We ran r2SCAN on LaPtAl3 (Pnma) and found that its Fermi-level DOS projected onto La 5d orbitals (per eV per La atom) is 0.70, its Fermi-level DOS projected onto La 4f orbitals (per eV per La atom) is 0.068, its Fermi-level DOS projected onto Pt 5d orbitals (per eV per Pt atom) is 0.16 and its Fermi-level DOS projected onto Al 3p orbitals (per eV per Al atom) is 0.22. We ran r2SCAN on Rb2KGaO(O2)2 (P-1) and found that its bulk modulus is 35 GPa. When NbO (P4/nmm) is calculated with r2SCAN, the atomic volume is 11.6 Å³/atom. Experiment gives NbO (Pm-3m) a volume of 12.44 Å³/atom (diffraction). We ran HSE06 on a P(Al) center in α-Al2O3 and found that its transition level (+2/0) above Ev is 4.76 eV, its transition level (+2/0) below Ec is 3.34 eV, its acceptor level (0/−1) above Ev is 6.15 eV, its acceptor level (0/−1) below Ec is 1.94 eV, its double acceptor level (−1/−2) above Ev is 6.21 eV and its double acceptor level (−1/−2) below Ec is 1.89 eV. We ran r2SCAN on CoCu5 (P4/mmm) and found that its lowest optical-branch frequency at the BZ center (negative for an imaginary mode) is 90.38 1/cm. When In3Ge2 (P321) (nonmagnetic calculation) is calculated with r2SCAN, the atomic volume is 26.9 Å³/atom. We ran r2SCAN+rVV10 on vacancy-ordered double perovskite Cs2PdI6 and found that its mean Bader charge on cesium atoms is 0.82 e, its mean Bader charge on palladium atoms is 0.31 e and its mean Bader charge on iodine atoms is -0.33 e. We ran r2SCAN on Y2Rh4ZnGe3 (P-4m2) and found that its Y 4d electron count per atom (filled states) is 1.9, its barycentre of the filled part of the Y 4d band referenced to the Fermi energy is -2.71 eV, its Rh 4d electron count per atom (filled states) is 8.5, its barycentre of the filled part of the Rh 4d band referenced to the Fermi energy is -2.88 eV, its Zn 3d electron count per atom (filled states) is 9.9 and its barycentre of the filled part of the Zn 3d band referenced to the Fermi energy is -7.48 eV. When CuGa2O4 (I41/amd) is calculated with r2SCAN+U, the atomic volume is 10.2 Å³/atom. When ordered Cd0.5Zn0.5Te (R3m) is calculated with r2SCAN + spin-orbit coupling, the σaa/τ at zero doping and T = 600 K is 0.00016 ×10¹⁸ per Ω m s, the σaa/τ at zero doping and T = 900 K is 0.0080 ×10¹⁸ per Ω m s, the conductivity-to-relaxation-time ratio (undoped, c direction, 600 K) is 0.00011 ×10¹⁸ per Ω m s and the conductivity-to-relaxation-time ratio (undoped, c direction, 900 K) is 0.0056 ×10¹⁸ per Ω m s. When rutile-type ZrO2 is calculated with PBEsol (remark: without LO-TO splitting), the top zone-centre optical mode is 769 1/cm. Experimentally, ZrO2 (monoclinic, P21/c) has a highest zone-centre phonon of 753 cm⁻¹ (powder, Raman spectroscopy). We ran r2SCAN on Cs3B6H12Se4Br (P63mc) and found that its mean onsite force constant of the cesium atoms is 21 N/m, its mean onsite force constant of the boron atoms is 392 N/m, its mean onsite force constant of the hydrogen atoms is 147 N/m, its mean onsite force constant of the selenium atoms is 240 N/m and its mean onsite force constant of the bromine atoms is 23 N/m. When a Li(Mg) center in Mg6SeS5 (C2/m) (4i site at (0.26, 0, 0.75)) is calculated with r2SCAN with HSE06 band edges (remark: further charges may be stable), the ZPL energy for electron capture by the 0 charge state is 3.02 eV, the Franck–Condon relaxation energy on electron trapping by the 0 charge state is 0.59 eV, the avg. phonon energy (e⁻ capture at q = 0) is 38 meV, the lower limit on the Huang–Rhys factor for electron capture by a center of charge 0 is 15.6, the classical barrier height Eb for radiationless electron capture at defect charge 0 is 2.49 eV and the emission peak energy for radiative electron capture in charge state 0 is 2.43 eV. We ran r2SCAN on a (110) slab of Mg4Ni (I4/m) (Mg termination above Mg and Ni) and found that its electron work function is 3.53 eV. When Ba2Mg(BO3)2 (R-3m) (at 300 K) is calculated with r2SCAN, the frequency at 50% cumulative lattice thermal conductivity for 100 nm grains is 84 1/cm and the frequency at 90% cumulative lattice thermal conductivity for 100 nm grains is 271 1/cm. When CaCu2Zn (P63/mmc) is calculated with r2SCAN, the reflectance at 450 nm is 61 %, the reflectance at 550 nm is 67 %, the reflectance at 633 nm is 78 % and the reflectance at 650 nm is 79 %.